Computed values

Q: What does r²SCAN give for RuO2 (P42/mnm) (-3% biaxial strain in the (001) plane)?
A: The volume is 10.0 A^3/atom.
When unstrained RuO2 (P42/mnm) is measured, the volume is 10.46 Å³/atom (diffraction).

Task: estimate the r²SCAN with HSE06 band edges result for TaB deposited on H-terminated diamond(111) (remark: this method failed its lab check).
Answer: n-type SBH 4.47 eV and p-type SBH 0.82 eV

Q: What does r²SCAN+rVV10 give for CuCsPS3 (P2_1/c)?
A: The hole effective mass at 20° from the normal to the ab plane is 1.8 mₑ, the hole effective mass along [010] is 6.9 mₑ and the effective mass of holes at 20° to the a-axis is 7.2 mₑ.

Task: estimate the r²SCAN result for ZnLa4C (C2/c).
Answer: formation energy -0.14 eV per atom

Task: estimate the r²SCAN result for SnAuYCa (F-43m).
Answer: mean Ca Bader volume 13.9 Å3, mean Y Bader volume 17.3 Å3, mean Au Bader volume 33.1 Å3 and mean Sn Bader volume 37.2 Å3

Task: estimate the r²SCAN+U shifted to the HSE06 gap result for VZrO4 (C2/m).
Answer: energy at which direct absorption first reaches 1 per micrometre 3.13 eV, calculated energy difference ΔE (absorption onset minus band gap) 0.03 eV, energy at which direct absorption first reaches 10 per micrometre 5.15 eV, direct-transition absorption coefficient α(589 nm) 0.00 per μm and ideal PCE at 0.5 μm absorber thickness (direct transitions only) 3.1 %

Q: What does r²SCAN, for the best-conducting or the mean polarisation give for HgLi2 (P6_222)?
A: The lowest plasmon energy (best-conducting or mean polarization) is 7.08 eV.

Task: estimate the r²SCAN result for GaAg5Sr6 (Immm).
Answer: ω_p 3.90 eV, v_F,rms 4.96 ×10⁵ m/s, electrical resistivity times electron MFP 17.3 ×10⁻¹⁶ Ω m², minimum unscreened plasma frequency 3.42 eV, maximum plasma frequency 4.26 eV and figure of merit ρλ along the optimal transport axis 14.7 ×10⁻¹⁶ Ω m²